Ba3LaFeTi3O12 (space group R3m) / a learned potential, harmonic, on a structure that the potential relaxed and DFT didn't / frequency of the softest zone-centre optic mode with a machine-learning interatomic potential (negative when imaginary): 67 1/cm / highest Γ-point phonon frequency without LO-TO splitting (machine-learning potential): 773 1/cm / lowest phonon frequency at cell-doubling wavevectors from a machine-learning potential (negative if imaginary): 64 1/cm / MLIP minimum phonon frequency ω_min (negative if imaginary, otherwise 0): 0 1/cm / maximum phonon frequency (machine-learning potential): 799 1/cm / mean phonon frequency ⟨ω⟩ (MLIP): 318 1/cm
AlSi3C3N (space group #6) / a learned potential, harmonic, on a structure that the potential relaxed and DFT didn't / frequency of the softest zone-centre optic mode with a machine-learning interatomic potential (negative when imaginary): 256 1/cm / highest Γ-point phonon frequency without LO-TO splitting (machine-learning potential): 868 1/cm / lowest phonon frequency at cell-doubling wavevectors from a machine-learning potential (negative if imaginary): 175 1/cm / MLIP minimum phonon frequency ω_min (negative if imaginary, otherwise 0): 0 1/cm / maximum phonon frequency (machine-learning potential): 1018 1/cm / mean phonon frequency ⟨ω⟩ (MLIP): 587 1/cm
alpha-quartz silicon dioxide (space group #154) / a learned potential, harmonic, on a structure that the potential relaxed and DFT didn't / frequency of the softest zone-centre optic mode with a machine-learning interatomic potential (negative when imaginary): 134 1/cm / highest Γ-point phonon frequency without LO-TO splitting (machine-learning potential): 1179 1/cm / lowest phonon frequency at cell-doubling wavevectors from a machine-learning potential (negative if imaginary): 55 1/cm / MLIP minimum phonon frequency ω_min (negative if imaginary, otherwise 0): 0 1/cm / maximum phonon frequency (machine-learning potential): 1264 1/cm / mean phonon frequency ⟨ω⟩ (MLIP): 575 1/cm [experimental value: highest zone-centre phonon = 1157 cm⁻¹ (1.5 K, infrared reflectivity fit)]
Ga5C4 (space group #2) / PET-MAD, harmonic, on a structure that the potential relaxed and DFT didn't / frequency of the softest zone-centre optic mode with a machine-learning interatomic potential (negative when imaginary): -35 1/cm / highest Γ-point phonon frequency without LO-TO splitting (machine-learning potential): 1515 1/cm / lowest phonon frequency at cell-doubling wavevectors from a machine-learning potential (negative if imaginary): -35 1/cm / maximum phonon frequency (machine-learning potential): 1539 1/cm
GeReS3 (space group #14), element: Ge / a learned potential, harmonic, on a structure that the potential relaxed and DFT didn't / frequency of the softest zone-centre optic mode with a machine-learning interatomic potential (negative when imaginary): 24 1/cm / highest Γ-point phonon frequency without LO-TO splitting (machine-learning potential): 452 1/cm / lowest phonon frequency at cell-doubling wavevectors from a machine-learning potential (negative if imaginary): 17 1/cm / MLIP minimum phonon frequency ω_min (negative if imaginary, otherwise 0): 0 1/cm / maximum phonon frequency (machine-learning potential): 452 1/cm / mean phonon frequency ⟨ω⟩ (MLIP): 247 1/cm